Formula, Symmetry, System, Theory, Remark, Result, experiment
intermetallic CaIrIn2, "Cmcm, No. 63", -, r²SCAN, -, mean atomic volume 22 Å³ per atom, -
CaBe(PO4)F, P21/c, at 600 K, r²SCAN, -, force from third-order IFCs as % of that from second-order IFCs at classical thermal displacements 19; four-phonon share of heat-carrying phonon scattering in per cent 15; coherence contribution to lattice thermal conductivity in percent 33, -
intermetallic Ta4Ni4Ir5, "I4/m, No. 87", -, r²SCAN, -, net magnetic moment μ 0.1 μB/atom, -
rubidium sodium thallium fluoride (RbNaTlF3), "P21/m, No. 11", -, r²SCAN, -, Rb 4p orbital occupancy per atom 6.0; band center ε_4p − E_VBM of occupied Rb states -8.16 eV; Tl 6s orbital occupancy per atom 1.7; band center ε_6s − E_VBM of occupied Tl states -2.73 eV; Tl 6p orbital occupancy per atom 0.6; band center ε_6p − E_VBM of occupied Tl states -2.28 eV, -
barium manganese chromium oxide (BaMnCrO6), "P-1, No. 2", -, r2SCAN+U, -, mean atomic volume 14 Å³ per atom, -
Ra4IrI4, C2/m, -, r2SCAN+rVV10, -, calculated band gap including spin-orbit coupling 0.00 eV, -
TlCu4Se3, P4/mmm, -, r²SCAN, "metallic, and in good metals electrons carry most of the heat", electronic thermal conductivity κ_e at room temperature estimated using the Wiedemann-Franz law 11 W/m·K; bulk/shear modulus ratio 2.94; longitudinal wave speed c_L 3.16 km/s; sound velocity v_T (shear mode) 1.53 km/s; Debye sound velocity v_D 1.72 km/s; Debye temp. 190 K; minimum lattice thermal conductivity κ_min 0.48 W/m·K, -
intermetallic HfTiPd, "P4/nmm, No. 129", at the lattice parameters of HfTiCu, GGA-PBEsol, without LO-TO splitting, ω_max(Γ) 315 cm^-1, -
Eu3Bi2S4F4, "I4/mmm, No. 139", -, r2SCAN+rVV10, -, net magnetic moment μ 1.6 μB/atom, "saturation moment per atom = 1.291 μB (polycrystal, saturation value of a Brillouin fit to M(H) at 5 K)"
amorphous (ZrO2)0.602(Al2O3)0.169(HfO2)0.193(Nb2O5)0.036, -, -, r2SCAN+rVV10, a learned potential made the glass, mass density (ρ) 5.69 g/cm³, -
titanium molybdenum boride (TiMo2B2), "P4/mbm, No. 127", -, r²SCAN, -, real permittivity ε′ at 633 nm 6.3; absorptive part ε_2 of the complex permittivity for 633 nm light 30, -
C11b Ti2Pd, -, "substitutional Si impurity at the Ti site, 1 of 18 replaced", r2SCAN+SOC, -, DOS within ~0.4 eV of E_F 0.726 states/eV per atom, -
YCo3Al2, P6/mmm, -, r²SCAN, -, formation energy from the elements -0.3 eV per atom, -
intermetallic Sc4Fe2Ga5, "P2/m, No. 10", -, r²SCAN, -, DOS at the Fermi level 0.65 per eV per atom, -
"crystalline Rh3Pt/amorphous HfO2 gate stack, with 7 O/nm² at the interface", -, -, r2SCAN with HSE06 band edges, a learned potential made the glass; doubtful, Schottky barrier Φ_p 1.791 eV, -
La6AsP2Sb3, C2/m, -, r²SCAN, -, DOS within ~0.4 eV of E_F 0.136 states/eV per atom; ω_max(Γ) of the simulation cell 214.0 cm^-1; mixing energy relative to La2AsSb and La2PSb in the R-3m structure 0.973 meV atom⁻¹, -